| formula | space group | system | method | remark | highest phonon wavenumber at q = 0 (without LO–TO splitting) [cm-1] | experiment |
|---|---|---|---|---|---|---|
| Mg3SnS4 | P4/mmm | - | r²SCAN | without LO-TO splitting | 317 | - |
| ZnCo2Te4 | Fd-3m | - | r²SCAN | without LO-TO splitting | 263 | - |
| spinel ZnMn2O4 | - | - | r2SCAN+U, harmonic | without LO-TO splitting | 670 | highest zone-centre phonon 679 cm⁻¹ (tetragonal spinel, ceramic, 300 K, micro-Raman scattering) |
| Ge2ZrSnO6 | Pm | - | MACE-MPA-0 (machine-learned potential) | without LO-TO splitting | 645 | - |
| HfZrAg2 | P4mm | - | HSE06 | without LO-TO splitting | 199 | - |
| AgCO3 | C2/c | - | r²SCAN | without LO-TO splitting | 1444 | - |
| CaV2O6 | C2/m | +1% uniaxial strain along [001], other dimensions held | PBEsol | doubtful: a control may not isolate what it is meant to, or may not be quite as described; without LO-TO splitting | 991 | unstrained CaV2O6 (C2/m): highest zone-centre phonon 958 cm⁻¹ (powder, Raman spectroscopy) |
| rutile MgF2 | - | - | PET-OMat, harmonic, on a structure that the potential relaxed and DFT didn't | without LO-TO splitting | 491 | highest zone-centre phonon 511.2 cm⁻¹ (rutile, single crystal, 300 K, Raman spectroscopy) |
| Ag2CdSnS4 | Pmn2_1 | - | r2SCAN+rVV10 | without LO-TO splitting | 352 | - |
| Ni4Ag5 | I4/mmm | - | PBEsol | without LO-TO splitting | 251 | - |
| La3Ga5O12 | Ia-3d | - | r²SCAN | without LO-TO splitting | 698 | - |
| In2GaP3 | P3m1 | - | PBEsol | without LO-TO splitting | 367 | - |
| BiSe2 | C2/m | - | r2SCAN+rVV10 | without LO-TO splitting | 265 | - |
| Ca2In2S5 | P-3m1 | - | r2SCAN+rVV10 | without LO-TO splitting | 421 | - |
| Pt2SeS | Fmmm | -0.75% uniaxial strain along [100] | r²SCAN | without LO-TO splitting | 398 | - |
| SrMnF6 | R-3m | - | r2SCAN+U | has imaginary modes; without LO-TO splitting | 627 | - |
| BaCaAgAu2 | I-4m2 | - | PBEsol | without LO-TO splitting | 190 | - |
| RbNa2TaSe4 | I-42m | - | r2SCAN+D3(BJ) | without LO-TO splitting | 276 | - |
| LaSbO4 | I4_1/a | - | MACE-MPA-0 (machine-learned potential) | without LO-TO splitting | 696 | - |
| MnNi2Ga | P4/mmm | on the lattice of MnIr2Ga | HSE06 | without LO-TO splitting | 227 | - |
| Sr2TaNO3 | Cmcm | -1.2% biaxial strain in the (010) plane | PBEsol | without LO-TO splitting | 990 | - |
| Mg6TeSe5 | C2/m | - | PET-OMat-S (machine-learned potential) | without LO-TO splitting | 318 | - |
| Cu7Ga | Fm-3m | - | HSE06 | without LO-TO splitting | 233 | - |
| Rb2LiMoF6 | Fm-3m | on the lattice of K2LiMoF6 | PBEsol | without LO-TO splitting | 544 | - |
| Ni2In | Fd-3m | on the lattice of Cu2In | PBEsol | without LO-TO splitting | 281 | - |
| BiAlRhO6 | P-31c | - | r²SCAN | without LO-TO splitting | 628 | - |
| SrZn2In | F-43m | on the lattice of SrMg2In | HSE06 | without LO-TO splitting | 127 | - |
| Cu3Au-type MnNi3 | - | +1% uniaxial strain along [001] | PET-OMat-S (machine-learned potential) | without LO-TO splitting | 286 | - |
| ZrSnPtS6 | P3m1 | - | rVV10 | without LO-TO splitting | 339 | - |
| Rb2RuO2Cl4 | I4/mmm | - | PBEsol | without LO-TO splitting | 896 | - |
| Cs2NaInH6 | Fm-3m | at 3 GPa | r2SCAN+D3(BJ)-ATM | without LO-TO splitting | 1447 | - |
| In3GaAl2N6 | P3m1 | - | r²SCAN | without LO-TO splitting | 805 | - |